DFT results

[PBEsol+DMFT] 2H-NbSe2 [P63/mmc], +1.5% biaxial strain in the (0001) plane: electronic heat capacity coefficient γ = 9.087 mJ/(mol K²) [experiment: NbSe2 (P63/mmc): Sommerfeld coefficient 19.08 mJ/(mol K²) (from 0.6 to 10 K, by relaxation calorimetry, on a single crystal)]